Simulation summary

crystal  space group  system  expt.  method  remark  result
Y2TaNbGe2  P-4m2  -  -  DFT-r2SCAN  -  d ln μ/d ln V of the magnetic moment μ -0.18; bulk modulus (K) 109 GPa
hexagonal BaCdOPo  P63mc  under biaxial strain of +0.75% in the (10-10) plane  -  DFT-PBEsol  -  V/N 28.8 A^3/atom
monoclinic Li4P2O8·4H2O  P21/c  -  -  DFT-HSE06  -  optical dielectric constant 2.23; refraction index 1.49; birefringence 0.041; sub-bandgap reflectance 0.039; electronic polarisability 16.8 Å³ per formula unit
monoclinic Pb5S2I6  C2/m  -  -  r²SCAN+D3  -  E_f -0.73 eV atom⁻¹
Li2PdGe  F-43m  -  -  DFT-r2SCAN  -  charge-current spin polarization P_j (majority spin positive) 0.00 %; minimum plasma energy ħω_p over all directions 7.47 eV; ω_p (maximum over directions) 7.47 eV; electron mean free path–resistivity product λρ_0 8.4 10⁻¹⁶ Ω m²; resistivity times electron mean free path along the axis where the product is smallest 8.4 10⁻¹⁶ Ω m²; ρλ along the worst axis 8.4 10⁻¹⁶ Ω m²
orthorhombic YCoSn2  Cmcm  -  -  SG4  -  V/N 20.0 A^3/atom
monoclinic La6SbP2Te3  C2/m  -  -  r²SCAN+rVV10  -  theoretical E_gap 0.00 eV
tetragonal CrCo2Zn  P4/mmm  -  -  DFT-r2SCAN  -  V/N 11.6 A^3/atom
tetragonal V2MoAl  P4/mmm  -  -  DFT-r2SCAN  -  DOS at E_F 0.70 per eV per atom
orthorhombic BaPd2Ga (100) surface  Pmmn  film thickness 8.7 Å  -  DFT-HSE06  -  theoretical E_gap 0.00 eV
tetragonal Zr2FePt3Si4  P-4m2  -  -  DFT-r2SCAN  -  net spin moment with SOC 0.60 μB per formula unit
monoclinic Be2Ge2AsP3  C2  -  -  r²SCAN with HSE06 band edges  -  p-type pinning energy E_pin(p) − E_VBM -0.25 eV; n-type Fermi-level limit below the conduction band edge 0.07 eV
triclinic C22H18Cl2N2Pd  P-1  -  -  r²SCAN+rVV10  -  convex hull distance ΔE_hull 206 meV atom⁻¹; cohesive energy of the solid 5.13 eV atom⁻¹; crystal density 1.70 g/cm³
Au3Bi4  C2/m  -  -  r²SCAN+rVV10  -  theoretical E_g^SOC 0.00 eV
tetragonal Hf4PtCu  P4/mmm  -  -  SevenNet-0 (machine-learned potential)  -  elastic stiffness coefficient c44 26.76 GPa; ν_VRH 0.412; longitudinal sound speed in the polycrystalline material 3.506 km/s; v_t (polycrystal) 1.353 km/s; θ_D^el 170.2 K
La(CN2)F  Cmcm  La vacancy  -  DFT-HSE06  further charges may be stable  trap level E_t − E_v (+/-) 0.68 eV; trap depth E_c − E_t (+/-) 3.27 eV; trap level E_t − E_v (-/3-) 1.07 eV; trap depth E_c − E_t (-/3-) 2.89 eV
hexagonal Hf2VAl3  P63/mmc  -  -  DFT-r2SCAN  -  imaginary part of the dielectric constant due to interband transitions at 3 eV 16; imaginary part of the dielectric constant due to interband transitions at 5 eV 7.2
tetragonal RhCu6Au  P4/mmm  -  -  DFT-r2SCAN  -  DOS at E_F with SOC 0.44 per eV per atom
rhombohedral CsRb2RhF6  R-3  -  -  DFT-HSE06  doubtful: it includes the strain energy of another functional's geometry  ΔH_mix relative to Cs3RhF6 (R-3) and Rb3RhF6 (R-3) 14.53 meV atom⁻¹
NbNiGa  F-43m  -  -  DFT-r2SCAN  -  shear elastic modulus 92.8 GPa; elastic modulus 236 GPa; negative ratio of transverse to axial strain 0.27; crystal density 7.90 g/cm³; bulk modulus (K) 171 GPa; universal anisotropy index A^U 0.01
high-temperature clinoenstatite (MgSiO3)  C2/c  -  -  DFT-r2SCAN  -  temperature coefficient of the valence band edge at 300 K (fixed lattice) 0.41 meV/K; shift of the valence band top due to zero-point vibrations in a fixed cell 449 meV; phonon-induced shift of the valence band top at T = 300 K in a fixed cell 507 meV
monoclinic Y6P5F  C2/m  -  -  DFT-r2SCAN  -  nearest-neighbour Y–P distance 2.73 Å; nearest-neighbour Y–F distance 2.86 Å
rhombohedral Pb2ZrTiO6  R3m  2p core orbital of titanium, reference: titanium, in space group 194  -  DFT-r2SCAN  -  binding energy relative to the valence band maximum 455.55 eV; XPS binding energy shift 1.75 eV; initial-state core-level shift 0.08 eV; final-state part of the XPS binding energy shift 1.67 eV
monoclinic Li2Sn(OH)6·2H2O  P21/c  -  -  r²SCAN+rVV10  -  m_dh* 11 m_0; N_v at 300 K 9.6e+20 cm⁻³; energy separation ΔE to the next valence band 0.00 eV
orthorhombic Ho2Si2O7  Pnma  300 K  -  DFT-r2SCAN  -  frequency ω at which the normalized cumulative κ_L reaches 50% 51 cm^-1; frequency ω at which the normalized cumulative κ_L reaches 90% 119 cm^-1
RbAuTe  P63/mmc  -  -  r²SCAN+rVV10  -  E_f -0.74 eV atom⁻¹
NbRh2Pt6  P42/mnm  -  -  DFT-r2SCAN  -  resistivity–mean free path product along the worst axis 10.1 ×10⁻¹⁶ Ω m²
monoclinic C10H5F5Fe  P21/m  -  volume = 10.81 Å³/atom (100 K, diffraction)  HSE06+D3  -  V/N 10.9 A^3/atom
K2MnI5  I4mm  -  -  r²SCAN+U+rVV10  -  V/N 41.7 A^3/atom
monoclinic Be2PO3N  P21/m  -  -  DFT-r2SCAN  -  V/N 8.8 A^3/atom
orthorhombic Rh2Cu7  Fmmm  in the unit cell of Rh2Pt7  -  HISS  -  theoretical E_gap 0.00 eV
K2IrBr4F2  C2/m  -  -  DFT-HSE06  -  maximum magnitude of the atomic-sphere moment μ(Ir) 0.49 μ_B